AlAu [Pnma]
functional: r²SCAN
E_above_hull: 5 meV per atom
cohesion energy: 3.91 eV/atom
D(EF): 0.23 per eV per atom
unrenormalized Sommerfeld coefficient γ0: 1.10 mJ/(mol K²)
mass density: 10.77 g/cm3
ΔHf (incl. SOC): -0.436 eV/atom
lab value: AlAu (phase not stated): formation enthalpy = -77.4 kJ/mol (assumed ordered); AlAu (distorted MnP (B31) type, P21/m): density = 11 g/cm³ (X-ray density, Guinier X-ray diffraction)

V₂Ca₂O₇ [C2/m]
functional: PBEsol
lowest zone-centre optic mode frequency (negative when imaginary): 118.5 cm^-1
average high-frequency dielectric constant: 3.779
isotropically averaged linear thermal expansion coefficient (TEC) at 300 K: 3.359 ppm/K
average Grüneisen parameter at 300 K: 0.356
Cp (300 K): 206.4 J/(mol K)
S(298.15 K): 227.4 J/(mol K)
lab value: V2Ca2O7 (P-1): heat capacity = 213.9 J/(mol K) (298 K), standard entropy = 220.5 J/(mol K) (298 K)

RhYLa₂ [Cmcm]
functional: r²SCAN
E_above_hull: 61 meV per atom
cohesion energy: 4.79 eV/atom
D(EF): 0.98 per eV per atom
unrenormalized Sommerfeld coefficient γ0: 9.24 mJ/(mol K²)
mass density: 6.49 g/cm3

Al₂Rh₃Mn [P4/mmm]
functional: r²SCAN
E_above_hull: 15 meV per atom
cohesion energy: 5.41 eV/atom
D(EF): 0.24 per eV per atom
unrenormalized Sommerfeld coefficient γ0: 3.42 mJ/(mol K²)
mass density: 8.56 g/cm3

marcasite FeS₂, 2 GPa
functional: PET-OMAD-S (machine-learned potential)
lowest zone-centre optic mode frequency (negative when imaginary): 199.0 cm^-1
isotropically averaged linear thermal expansion coefficient (TEC) at 300 K: 6.777 ppm/K
average Grüneisen parameter at 300 K: 1.319
Cp (300 K): 61.29 J/(mol K)
S(298.15 K): 51.84 J/(mol K)
lab value: FeS2 (Pa-3) at ambient pressure: linear thermal expansion coefficient = 12.5 10⁻⁶/K (powder, 298 to 773 K, neutron diffraction), Grüneisen parameter = 1.47 (298 K, from measured expansion, compressibility, heat capacity); FeS2 (marcasite, Pnnm) at ambient pressure: heat capacity = 62 J/(mol K), standard entropy = 53.9 J/(mol K) (298 K)

CrHf₂Si₂ [C2/m]
functional: r²SCAN
cohesion energy: 5.77 eV/atom
D(EF): 0.40 per eV per atom
unrenormalized Sommerfeld coefficient γ0: 4.75 mJ/(mol K²)
mass density: 9.40 g/cm3
ΔHf (incl. SOC): -0.659 eV/atom

Sn₅Pd₂La₄ [C2/m]
functional: r²SCAN
E_above_hull: 0.0 meV per atom
cohesion energy: 4.58 eV/atom
D(EF): 0.50 per eV per atom
unrenormalized Sommerfeld coefficient γ0: 13.0 mJ/(mol K²)
mass density: 7.47 g/cm3
ΔHf (incl. SOC): -0.924 eV/atom

Ca2IrCuAl [Imm2]
functional: r²SCAN
E_above_hull: 10 meV per atom
cohesion energy: 4.24 eV/atom
D(EF): 0.43 per eV per atom
unrenormalized Sommerfeld coefficient γ0: 5.10 mJ/(mol K²)
mass density: 5.83 g/cm3
ΔHf (incl. SOC): -0.474 eV/atom

Ga₂SrS₄ [Cccm]
functional: first-order quasi-harmonic phonons in HSE06 (with r2SCAN's k-mesh correction)
HSE06 bulk modulus (Reuss average) at 300 K: 32.8 GPa
mean linear thermal expansion coefficient from 300 to 1000 K calculated with HSE06: 15.9 ppm/K
mean linear thermal expansivity αV/3 at 300 K from HSE06: 15.2 ppm/K
thermodynamic Grüneisen parameter at 300 K calculated with the HSE06 hybrid functional: 1.01
Cp(300 K) from HSE06: 160.3 J/(mol K)
HSE06-calculated thermal pressure slope αV·KT at 300 K: 1.56 MPa/K

La3ZnGa2 [P-3m1]
functional: r²SCAN
E_above_hull: 41 meV per atom
cohesion energy: 3.69 eV/atom
D(EF): 0.84 per eV per atom
unrenormalized Sommerfeld coefficient γ0: 11.88 mJ/(mol K²)
mass density: 6.41 g/cm3

KYP2O7 [P21/c]
functional: r²SCAN
lattice vibrational entropy at 50 K: 25 J/(mol K)
lattice vibrational entropy at 100 K: 73 J/(mol K)
lattice vibrational entropy at 200 K: 155 J/(mol K)
lattice vibrational entropy at 298 K: 222 J/(mol K)
lattice vibrational entropy at 600 K: 372 J/(mol K)
lattice vibrational entropy at 1000 K: 499 J/(mol K)

Mn₆CN₂ [P-31m]
functional: r²SCAN
E_above_hull: 38 meV per atom
cohesion energy: 4.38 eV/atom
D(EF): 0.48 per eV per atom
unrenormalized Sommerfeld coefficient γ0: 10.26 mJ/(mol K²)
mass density: 6.24 g/cm3

a-Al₀.₅₈B₀.₂₃Si₀.₁₉O₁.₅₉₅
functional: r2SCAN+rVV10
remark: a learned potential made the glass
phonon entropy at 300 K: 1.61 k_B per atom
zero-point energy per atom: 103 meV per atom

VS [Pnma]
functional: PBEsol+DMFT
electronic specific-heat coefficient γ: 7.064 mJ/(mol K²)

NiFeP [P4/nmm]
functional: PBEsol+DMFT
electronic specific-heat coefficient γ: 25.380 mJ/(mol K²)

Ni₅Si [Cmmm]
functional: PBEsol+DMFT
electronic specific-heat coefficient γ: 26.040 mJ/(mol K²)